r2SCAN predicts that tetragonal CuPdCaP2 in I-4m2 has a V/N of 16 Å^3/atom.
mBEEF gives rhombohedral BiOsBa2O6 in R-3 (pressurized to 3 GPa) (remark: not the ground state) a V/N of 15 Å^3/atom.
r2SCAN predicts that delta-Sb2Te has a V/N of 33 Å^3/atom.
r2SCAN gives orthorhombic AuV5C2 in Immm a V/N of 12 Å^3/atom.
In the lab, SrS (Fm-3m) shows a volume of 27.26 Å³/atom (diffraction). r2SCAN gives rock salt strontium sulfide in Fm-3m a V/N of 28 Å^3/atom.
r2SCAN gives trigonal HfSc2Ag2S6 in P-31m a V/N of 20 Å^3/atom.
r2SCAN+U gives monoclinic MnCuAg2O4 in P2/m a V/N of 12 Å^3/atom.
r2SCAN gives monoclinic ZnRhLa2 in P21/m a V/N of 26 Å^3/atom.
r2SCAN gives a random alloy of Sc0.25Hf0.75CoGe in Pnma a V/N of 15 Å^3/atom.
HSE06 gives tetragonal AlNi2Mg in P4/mmm (+0.75% strain applied along the [110] axis) a V/N of 13 Å^3/atom.
r2SCAN predicts that rhombohedral Ga4CdP4S in R3m has a V/N of 21 Å^3/atom.
r2SCAN+rVV10 predicts that RbKHgBr4 in P21/m has a V/N of 35 Å^3/atom.
LDA gives trigonal ordered SnS1.5Te0.5 in P3m1 a V/N of 24 Å^3/atom.
r2SCAN gives a random alloy of Cr0.5W0.5B in I41/amd a V/N of 9 Å^3/atom.
WC gives cubic SnAlY6C2 in Fm-3m a V/N of 23 Å^3/atom.
LDA predicts that tetragonal RbK2OBr in P4/mmm has a V/N of 27 Å^3/atom.
r2SCAN+U predicts that Ba3YFe2O9 in P-3m1 has a V/N of 13 Å^3/atom.
PBEsol predicts that BaZrAsPO8 in Cm has a V/N of 15 Å^3/atom.
PBEsol predicts that rhombohedral Cu3RuLa2 in R-3m has a V/N of 17 Å^3/atom.
r2SCAN+rVV10 gives a random alloy of Ca0.756Pb0.244Se in Fm-3m a V/N of 27 Å^3/atom.
MS1 gives orthorhombic ordered Ta1.5Nb2.5Pt in Amm2 a V/N of 17 Å^3/atom.
r2SCAN predicts that monoclinic Cr4P3 in C2/m has a V/N of 14 Å^3/atom.
r2SCAN+rVV10 predicts that monoclinic calcium metavanadate (CaV2O6) in C2/m has a V/N of 13 Å^3/atom.
r2SCAN predicts that Au2ZrP2 in P-3m1 has a V/N of 18 Å^3/atom.